Simulation summary

When Fe₁₅NiP₆₄ in C2 is calculated with HSE, the calculated band gap is 0.93 eV.
When TiGe₁₅Te₈Se₈ in P1 is calculated with r²SCAN (remark: the magnetic order is undecided), the magnetic moment is 0.06 μB per atom.
We ran r²SCAN on CmCuZnP₂ in P3m1 and found that its quadrupole coupling size (Zn) is 1.60 MHz and its highest NQR line (Zn) is 0.479 MHz.
When InSnVF₆ in P1 is calculated with r2SCAN+U+rVV10, the elastic constant (C24) is 1.8 GPa, the elastic constant (C25) is 0.7 GPa, the elastic constant (C26) is -0.2 GPa, the elastic constant (C34) is -8.0 GPa, the elastic constant (C35) is 1.7 GPa and the elastic constant (C36) is 0.1 GPa.
We ran r²SCAN on LaMn5Si3 in Cmcm and found that its electrons per atom (filled shells, La 5d) is 2.2, its band centre from the Fermi level (filled shells, La 5d) is -2.76 eV, its electrons per atom (filled shells, La 4f) is 0.2, its band centre from the Fermi level (filled shells, La 4f) is -1.64 eV, its electrons per atom (filled shells, Mn 3d) is 5.7 and its band centre from the Fermi level (filled shells, Mn 3d) is -2.93 eV.
We ran r2SCAN+rVV10 on the (010) SrYAgSe₃ surface in Cmcm (Sr termination above 2 Se, from the bulk band edges) and found that its surface ionization energy is 3.39 eV.
We ran r2SCAN+rVV10 on a-In₂Ga₂ZnO₇ (remark: a learned potential made the glass) and found that its harmonic heat capacity (100 K) is 0.191 J/(g K), its harmonic heat capacity (150 K) is 0.276 J/(g K), its harmonic heat capacity (200 K) is 0.342 J/(g K), its harmonic heat capacity (250 K) is 0.390 J/(g K), its harmonic heat capacity (300 K) is 0.425 J/(g K) and its harmonic heat capacity (400 K) is 0.469 J/(g K).
When Y5Mg4Cu in P4/mmm is calculated with r²SCAN, the states at the Fermi level per eV per atom of its element (Y 4d) is 1.07 and the states at the Fermi level per eV per atom of its element (Cu 3d) is 0.11.
When Cs2AgBiCl6 double perovskite in Fm-3m (-2.4% biaxial strain in the (001) plane) is calculated with r²SCAN (remark: without LO-TO splitting), the highest zone-center phonon is 294 cm⁻¹. Experimentally, unstrained Cs2AgBiCl6 (Fm-3m) has a highest zone-centre phonon of 280 cm⁻¹ (single crystal, Raman spectroscopy at 532 nm).
We ran r2SCAN, by a search for non-collinear orders on FeScGaIrO6 in P31m and found that its net moment with spins free to turn is 0.00 μB per formula unit.
When CsAgZnCl5 in C2/c is calculated with r2SCAN+rVV10, the electron effective mass is 1.10 electron masses.
When P vacancy in Sr3Al2P4 in C2/c (site 8f at 0.16 0.08 0.58) is calculated with HSE, the transition level above valence band (+3/+2) is 0.28 eV, the transition level below conduction band (+3/+2) is 1.69 eV, the transition level above valence band (+2/+1) is 0.44 eV, the transition level below conduction band (+2/+1) is 1.53 eV, the transition level above valence band (+1/0) is 1.50 eV and the transition level below conduction band (+1/0) is 0.47 eV.
We ran r²SCAN on ZnMn₅S₈ in F4̄3m and found that its formation energy is -0.92 eV per atom.
When PdAuGa4 in P4/mmm is calculated with r²SCAN, the electrons per atom (filled shells, Ga 4p) is 2.0 and the band centre from the Fermi level (filled shells, Ga 4p) is -3.76 eV.
When NaMnAs in P4/nmm (calculated at 300 K) is calculated with r²SCAN, the lattice thermal conductivity within one 100 nm grain (a) is 4.2 W/(m K), the lattice thermal conductivity within one 100 nm grain (b) is 4.2 W/(m K) and the lattice thermal conductivity within one 100 nm grain (c) is 1.7 W/(m K).
When TaP in I4₁md is calculated with r²SCAN, the rms displacement at 298 K (Ta, c) is 0.049 Å, the rms displacement at 298 K (Ta, perpendicular to c) is 0.048 Å, the rms displacement at 298 K (P, c) is 0.057 Å and the rms displacement at 298 K (P, perpendicular to c) is 0.056 Å.
When Sc₆P₂O in P2₁/c is calculated with r²SCAN, the unscreened plasma energy of free electrons is 1.47 eV, the least unscreened plasma energy over polarisations is 1.39 eV, the lowest plasmon is 15.93 eV, the plasmonic quality −ε1/ε2 at 633 nm is 0.00, the sunlight absorbed by an opaque piece is 53 % and the daylight through a 10 nm film is 41 %.
We ran HSE on CaCd₃O₄ in Pm3̄m and found that its calculated band gap is 1.23 eV.
We ran r2SCAN+U on K₂InNpBr₆ in P2₁/c and found that its magnetic moment is 0.40 μB per atom.
We ran r2SCAN+rVV10 on BaLaAg₂Sb₂ in P3̄m1 and found that its resistivity times mean free path along worst axis is 176 ×10⁻¹⁶ Ω m².
When SrTi(PO4)2 in C2/m is calculated with r²SCAN, the elastic constant (C11) is 111 GPa, the elastic constant (C12) is 58.8 GPa, the elastic constant (C13) is 28.7 GPa, the elastic constant (C22) is 237 GPa, the elastic constant (C23) is 58.3 GPa and the elastic constant (C33) is 124 GPa.
When MgMnVS4 in Imm2 (at 300 K) is calculated with r²SCAN (remark: metallic, and in good metals electrons carry most of the heat; the lattice part leaves out scattering by electrons, so may be too high), the lattice thermal conductivity is 5.1 W/(m K), the isotopically pure lattice thermal conductivity is 5.1 W/(m K), the lattice thermal conductivity in 100 nm grains is 3.1 W/(m K), the lattice thermal diffusivity is 2.6 mm²/s, the isochoric heat capacity is 1.94 MJ/(m³ K) and the heat capacity weighted anharmonic linewidth percent of frequency is 1.7.
We ran r2SCAN+D3(BJ) on a free-standing 2D crystal of Ca₂PbI₆ in P3̄1m (number of layers: 2) and found that its cleavage energy is 0.17 J/m².
When Sr₃Cd₈Ge₄ in I4/mmm is calculated with r²SCAN, the interband ε2 (3 eV) is 16 and the interband ε2 (5 eV) is 5.1.
We ran DD-RSH-CAM on S incorporated on the P sublattice (S_P) in ordered InAs₀.₂₅P₀.₇₅ in Amm2 (4d site at (0, 0.25, 0.62)) and found that its transition level above valence band (+1/0) is 1.14 eV and its transition level below conduction band (+1/0) is 0.00 eV.
We ran r²SCAN on the (110) ScAu₂ surface in I4/mmm (ScAu₂ termination above ScAu₂) and found that its work function is 4.25 eV.
We ran r²SCAN on CsNaHgS₂ in I4̄m2 and found that its formation energy is -0.98 eV per atom.
When beta-BeO ((001) biaxial strain, ε = +1.2%) is calculated with Tersoff (force field), the volume is 8.1 Å³ per atom. In experiments on unstrained BeO (P42/mnm), the volume is 6.97 Å³/atom (diffraction).
We ran r²SCAN on VCoRhGa in F4̄3m and found that its Curie temperature is 211 K, its mean field temperature is 248 K and its magnon bandwidth is 518 meV.
We ran HSE06+SOC on electron carriers in MgTe₂O₅ in Pbcn and found that its Seebeck coefficient at 600 K (doping 1e+18 per cm³) is -639 μV/K, its Seebeck coefficient at 600 K (doping 1e+19 per cm³) is -442 μV/K, its Seebeck coefficient at 600 K (doping 1e+20 per cm³) is -252 μV/K and its Seebeck coefficient at 600 K (doping 1e+21 per cm³) is -94 μV/K.
When ordered ZrTe₀.₅Se₀.₅ in Pmc2₁ is calculated with MS-PBEl (remark: doubtful: it includes the strain energy of another functional's geometry), the formation energy is -1.07 eV per atom.
We ran HSE on Mg incorporated on the Ga sublattice (Mg_Ga) in NaLaGa₄S₈ in Fddd (Wyck. 32h, x/a = 0.09, y/b = 0.3, z/c = 0.25) (remark: further charges may be stable) and found that its transition level above valence band (+1/-1) is 0.45 eV and its transition level below conduction band (+1/-1) is 2.77 eV.